{"compound": "Ba₂SrBN₃", "space_group": "P4/mmm, tetragonal", "method": "r²SCAN", "conduction-band effective mass [m0]": 0.47}
{"compound": "Ba4RhI5", "space_group": "C2/m", "method": "r2SCAN+rVV10", "E_above_hull [meV atom⁻¹]": 83, "cohesive energy Ec [eV/atom]": 3.76, "volumetric mass density [g cm⁻³]": 4.73, "formation energy E_f calculated with spin–orbit coupling (SOC) [eV/atom]": -1.547}
{"compound": "rubidium mercury chloride (Rb₄Hg₃Cl₁₀)", "space_group": "I4/mmm, tetragonal", "method": "r2SCAN+rVV10", "E_above_hull [meV atom⁻¹]": 32, "cohesive energy Ec [eV/atom]": 2.64, "volumetric mass density [g cm⁻³]": 4.25, "formation energy E_f calculated with spin–orbit coupling (SOC) [eV/atom]": -1.534}
{"compound": "strontium lanthanum telluride (SrLa₂Te₄)", "space_group": "I4̄2d, tetragonal", "method": "r²SCAN", "powder d_eff [pm/V]": 10.9, "max. d_SHG (all polarizations parallel) [pm/V]": 14.9, "Miller's delta [pm/V]": 0.019}
{"compound": "rubidium copper titanium sulfide (Rb₂Cu₂TiS₄)", "space_group": "P4₂/mcm, tetragonal", "method": "r²SCAN", "upper limit of the phonon spectrum [cm⁻¹]": 460, "highest zone-center longitudinal optical phonon frequency [cm⁻¹]": 460, "mean vibrational frequency [cm⁻¹]": 184, "equivalent Debye temperature for the first phonon frequency moment [K]": 352, "largest gap in the phonon spectrum [cm⁻¹]": 101, "vibrational zero-point energy [meV atom⁻¹]": 34.1}
{"compound": "PtNi5", "space_group": "P4/mmm", "system": "on the lattice of CoNi5", "method": "GGA-PBEsol", "net magnetization [μB per atom]": 0.55}
{"compound": "tantalum niobium tungsten boride (TaNbW₂B₄)", "space_group": "Pmm2, orthorhombic", "method": "r²SCAN", "shortest B–B distance [angstrom]": 1.87, "W–B nearest-neighbor distance [angstrom]": 2.35, "Ta–B nearest-neighbor distance [angstrom]": 2.36, "Nb–B nearest-neighbor distance [angstrom]": 2.37}
{"compound": "ZrNb₂W intermetallic", "space_group": "Fm3̄m, cubic", "method": "GGA-PBEsol", "volumetric mass density [g cm⁻³]": 10.81, "energy relative to competing phases [meV atom⁻¹]": 111, "DOS at the Fermi level [per eV per atom]": 1.42}
{"compound": "Ta3V(PO4)6", "space_group": "P1", "method": "r2SCAN+U", "magnitude of ms(V) with SOC [μ_B]": 1.55, "net spin magnetic moment including spin–orbit interaction [μB per formula unit]": 2.00}
{"compound": "LuAlSi2", "space_group": "P-3m1", "method": "GGA-PBEsol", "formation energy per atom [eV/atom]": -0.41}
{"compound": "Ta2C", "space_group": "P-31m", "method": "r²SCAN", "bulk modulus B0 [GPa]": 283}
{"compound": "wurtzite SiC", "system": "-0.5% [112̄0] uniaxial strain", "method": "GFN1-xTB (tight binding)", "V/N [Å³/atom]": 11.3, "measured": "unstrained SiC (P63mc): volume = 10.34 Å³/atom (diffraction)"}
{"compound": "Ba2Ag2SeSF2", "space_group": "P4mm", "method": "HSE", "theoretical band gap Eg [eV]": 2.38}
{"compound": "Cs₂TeO₄", "space_group": "I4/mmm, tetragonal", "method": "SevenNet-0 (machine-learned potential)", "remark": "doubtful: it relaxed to a cell whose proportions differ from the given one's by over 8%", "single-crystal elastic constant C44 [GPa]": 9.47, "Poisson's ratio (Voigt–Reuss–Hill average)": 0.189, "longitudinal sound velocity vl (polycrystalline) [km s⁻¹]": 3.093, "polycrystalline transverse sound velocity [km s⁻¹]": 1.916, "Debye temperature from elastic constants [K]": 228.0}
{"compound": "Pb₃Sn₂S₄Se", "space_group": "R3m, rhombohedral", "system": "biaxially strained by +1.6% in the (0001) plane, cell otherwise fixed", "method": "r²SCAN", "E_strained − E_unstrained [meV atom⁻¹]": 6.966, "average in-plane stress (tensile positive) [GPa]": 2.098}
{"compound": "zinc cobalt manganese nitride (Zn₂CoMn₉N₁₂)", "space_group": "Fmmm, orthorhombic", "method": "r²SCAN", "formation energy per atom [eV/atom]": -0.40}